Q: What does EAM (force field) give for Ta3WCo2 in Fmm2?
A: The mean atomic volume is 15 Å³ per atom.

Task: estimate the r²SCAN+rVV10 result for monoclinic CsKCdI4 in P2_1/m.
Answer: mean atomic volume 45 Å³ per atom

Q: What does PBEsol+D3 give for orthorhombic SrAg2Te2 in Fmmm?
A: The mean atomic volume is 26 Å³ per atom.

Task: estimate the r²SCAN result for orthorhombic La5Pt6 in Cmmm.
Answer: mean atomic volume 25 Å³ per atom

Task: estimate the HSE06 result for FeB-type zirconium monosilicide.
Answer: mean atomic volume 17 Å³ per atom
Measurements on ZrSi (Pnma) find a volume of 17.41 Å³/atom (diffraction).

Q: What does r²SCAN give for monoclinic Sr2PtNpO6 in C2/m?
A: The mean atomic volume is 15 Å³ per atom.

Task: estimate the r²SCAN result for tetragonal NaPd2Al in P4/mmm.
Answer: mean atomic volume 16 Å³ per atom

Q: What does r²SCAN give for tetragonal dimolybdenum carbide in I4/mcm?
A: The mean atomic volume is 12 Å³ per atom.

Task: estimate the HSE06 result for tetragonal YTiCu in P4/nmm.
Answer: mean atomic volume 20 Å³ per atom

Q: What does r²SCAN give for tetragonal SrRh4Ge6 in I-42m?
A: The mean atomic volume is 18 Å³ per atom.

Q: What does r²SCAN+rVV10 give for triclinic Li2SrMo6Se6S2 in P1?
A: The mean atomic volume is 19 Å³ per atom.

Task: estimate the rev-vdW-DF2 result for cubic ReSSe in F-43m.
Answer: mean atomic volume 19 Å³ per atom